First-principles data

Compound  Symmetry  Case  Method  Remark  Result  experimental value
La<sub>2</sub>MgIr<sub>2</sub>  C2/c, monoclinic  -  DFT-r2SCAN  -  interband ε<sub>2</sub> at 3 eV 17; interband ε<sub>2</sub> at 5 eV 8.4  -
Ba<sub>2</sub>CoIr<sub>3</sub>O<sub>12</sub>  C2/m, monoclinic  -  r2SCAN+U  -  ΔH<sub>f</sub> -1.45 eV/atom  -
Rh2O3(II)-type ferric oxide (101) surface  -  O termination above Fe, from the bulk band edges  r2SCAN+U  -  surface IP 6.49 eV  Fe2O3 (hematite (alpha, corundum type), R-3c): surface ionisation energy = 6.6 eV (film, photoelectron spectroscopy)
MnAu<sub>2</sub>Ga  Fm-3m, cubic  -  DFT-HSE06  -  softest optical mode frequency at q = 0 (negative if unstable) 73.88 cm⁻¹  -
krypton (Kr)  P6<sub>3</sub>/mmc, hexagonal  under 4 GPa pressure  MS-B86bl  -  CBM effective mass 0.40 m0  Kr (solid, Fm-3m) at ambient pressure: electron mass = 0.5 m_e (from Wannier series of methyl iodide impurity, impurity absorption spectra)
AgSnAsS<sub>4</sub>  Imma, orthorhombic  -  DFT-r2SCAN  -  single-crystal elastic constant C11 98.4 GPa; single-crystal elastic constant C12 44.5 GPa; single-crystal elastic constant C13 56.6 GPa; single-crystal elastic constant C22 116 GPa; single-crystal elastic constant C23 59.7 GPa; single-crystal elastic constant C33 85.3 GPa  -
La3YS6  R-3  electrons  r2SCAN + SOC  -  thermoelectric power (TEP) at 600 K with doping of 1e+18 per cubic centimetre -736 uV/K; thermoelectric power (TEP) at 600 K with doping of 1e+19 per cubic centimetre -537 uV/K; thermoelectric power (TEP) at 600 K with doping of 1e+20 per cubic centimetre -338 uV/K; thermoelectric power (TEP) at 600 K with doping of 1e+21 per cubic centimetre -134 uV/K  -
In<sub>3</sub>PSb<sub>2</sub>  P3m1, trigonal  -  r2SCAN+SOC  -  average DOS within approximately ±0.2 eV of the Fermi level 0.030 states/eV per atom  -
CdAlBiTe  R3m, rhombohedral  -  r2SCANh  -  theoretical lowest direct bandgap 0.80 eV; D<sub>calc</sub> 5.94 g/cm³; decomposition energy (negative if stable) 4 meV per atom  -
InSiSe<sub>3</sub>  C2/m, monoclinic  -  r2SCAN+rVV10  -  electric field gradient (EFG) V<sub>zz</sub> at indium nuclei -9.44 ×10²¹ V/m²; η of the EFG at In 0.09; In quadrupolar coupling magnitude 176 MHz; In NQR frequency ν<sub>NQR</sub> (highest line) 29.4 MHz; electric field gradient (EFG) V<sub>zz</sub> at silicon nuclei -0.88 ×10²¹ V/m²; η of the EFG at Si 0.00  -
V2Sn  I4/mmm  +2% biaxial strain in the (100) plane, other dimensions held  DFT-r2SCAN  -  average DOS within approximately ±0.2 eV of the Fermi level 0.640 states/eV per atom; average v<sub>F</sub> 3.345 10⁵ m/s; E<sub>strained</sub> − E<sub>unstrained</sub> 13.05 meV per atom; average in-plane stress (σ<sub>xx</sub> + σ<sub>yy</sub>)/2 (tensile > 0) 6.359 GPa  -
PdPt<sub>2</sub>P  Cmcm, orthorhombic  -  DFT-r2SCAN  -  plasma frequency 4.77 eV; Fermi-surface rms average of v<sub>F</sub> 6.55 ×10⁵ m/s; λ × ρ<sub>0</sub> 14.9 ×10⁻¹⁶ Ω m²; smallest intraband plasma frequency 3.94 eV; ħω_p (max) 5.42 eV; resistivity–mean free path product along the best axis 12.5 ×10⁻¹⁶ Ω m²  -
PdAu<sub>6</sub>Zn<sub>2</sub>  C2/m, monoclinic  -  DFT-r2SCAN  -  ΔH<sub>f</sub> -0.18 eV/atom  -
RbLaMgCl<sub>6</sub>  P-31c, trigonal  -  r2SCAN+rVV10 shifted to the HSE06 gap  -  static refractive index n(0) 1.62; optical dielectric constant 2.63; RI at 589 nm 1.64; long-wavelength refractive-index anisotropy 0.027; Δn(589 nm) 0.029; Abbe number V<sub>d</sub> 47  -
ZrGe  Cmcm  +1.5% biaxial strain in the (001) plane  SCAN  -  average DOS within approximately ±0.2 eV of the Fermi level 0.319 states/eV per atom; average v<sub>F</sub> 4.653 10⁵ m/s; E<sub>strained</sub> − E<sub>unstrained</sub> 5.788 meV per atom; average in-plane stress (σ<sub>xx</sub> + σ<sub>yy</sub>)/2 (tensile > 0) 3.267 GPa  -
NaAc2WO6  R-3  -  r2SCAN+U  -  Curie transition temperature 9.1 K; MFA critical temperature T<sub>c</sub> 12 K; Curie–Weiss θ 12 K; magnon energy bandwidth 8.0 meV; spin-wave stiffness 33 meV Å²; exchange stiffness A 0.10 pJ/m  -
MoB2O6  Pmn21  -  r2SCAN+U  -  volume per atom 13.2 Å3/atom  -
Cu<sub>15</sub>AuZn<sub>4</sub>  P4/mmm, tetragonal  -  DFT-r2SCAN  -  bandwidth of hyperbolic dispersion 0.00 eV; ⟨ε<sub>2</sub>^inter⟩ (800–2500 nm) 14  -
AgSnO(PO4)  C2/c  -  DFT-r2SCAN  -  D<sub>calc</sub> 5.64 g/cm³  -
SrCa2LaCu  P4/mmm  -  DFT-r2SCAN  -  CIELAB lightness L* 84; a* -6; b* (CIELAB color) 9; CIELAB chroma C* 10  -
Ti5PtSb3  P63/mcm  -  DFT-r2SCAN  -  bandwidth of hyperbolic dispersion 0.00 eV; ⟨ε<sub>2</sub>^inter⟩ (800–2500 nm) 40  -
CaYAl<sub>2</sub>Ta<sub>4</sub>O<sub>12</sub>  Pmmm, orthorhombic  -  r2SCANh  -  theoretical electronic band gap 0.00 eV  -
SnMo<sub>6</sub>S<sub>8</sub>  R-3, rhombohedral  -  DFT-r2SCAN  -  unscreened Drude plasma frequency ħω_p 1.65 eV; smallest principal Drude plasma energy ħω_p 1.51 eV; lowest plasmon energy 22.16 eV; fraction of incident sunlight absorbed by an opaque specimen 60 %; T<sub>lum</sub> (film thickness 10 nm) 30 %; bandwidth of hyperbolic dispersion 0.00 eV  -
potassium iron(II) fluoride (KFeF<sub>3</sub>)  Cmmm, orthorhombic  -  r2SCAN+U  -  m*<sub>h</sub>,∥c 42 m0  -
CdInPSe  R3m, rhombohedral  -  AMSET without the carriers' screening of phonons (r2SCAN's bands fitted to HSE06's, with spin-orbit coupling)  -  polar optical phonon (POP) fraction of intrinsic hole scattering at 600 K 94 %; thermoelectric power factor (PF) anisotropy ratio, best/worst axis, with hole doping optimized for the best axis (AMSET, T = 600 K) 1.0; p-type PF_max (AMSET, best axis, 600 K) 19.8 μW/(cm K²); hole conductivity σ<sub>p</sub> from AMSET (10¹⁹ holes/cm³, 600 K) 33 S/cm; AMSET carrier mobility at a p-type doping level of 10¹⁹ cm⁻³ and T = 600 K 21 cm2/V·s  -
dysprosium oxide (Dy<sub>2</sub>O<sub>3</sub>)  Ia-3, cubic  chlorine at the oxygen position (ClO)  DFT-HSE06  further charges may be stable  photoluminescence linewidth at 300 K for recombination of a valence-band hole with the defect in charge state 0 0.65 eV  -
ZrTe<sub>3</sub> (001) [P2<sub>1</sub>/m] on a CdTe (110) [F-43m] substrate  -  -  r2SCAN+rVV10 with HSE06 band edges  this method failed a lab check: a barrier's change between two metals on one substrate  electron barrier height 0.78 eV; hole barrier height 0.51 eV  -
SrIn3Ga2  Immm  -  DFT-r2SCAN  -  interband ε<sub>2</sub> at 3 eV 15; interband ε<sub>2</sub> at 5 eV 3.0  -
cubic K2SiF6  Fm-3m  -  DFT-r2SCAN  -  position of the strongest infrared absorption band 732 cm⁻¹; integrated IR intensity (strongest peak) 1516 km/mol; ΣI_IR 2099 km/mol; highest polar longitudinal optical phonon frequency 807 cm⁻¹  -
Ti<sub>2</sub>WRh<sub>9</sub>  R3m, rhombohedral  -  DFT-r2SCAN  -  theoretical electronic band gap 0.00 eV  -
pyrochlore yttrium pyrogermanate  -  yttrium vacancy defect (VY)  r2SCAN with HSE06 band edges  -  (3+/0) CTL above the VBM 0.81 eV; (3+/0) CTL below the CBM 4.38 eV; (2−/3−) CTL above the VBM 1.75 eV; (2−/3−) CTL below the CBM 3.44 eV  -
rubidium tetrafluoroberyllate (Rb<sub>2</sub>BeF<sub>4</sub>)  Pnma, orthorhombic  (010) slab, F termination above Rb<sub>2</sub>BeF<sub>2</sub>, from the bulk band edges  DFT-r2SCAN  -  CBM depth below vacuum 0.22 eV  -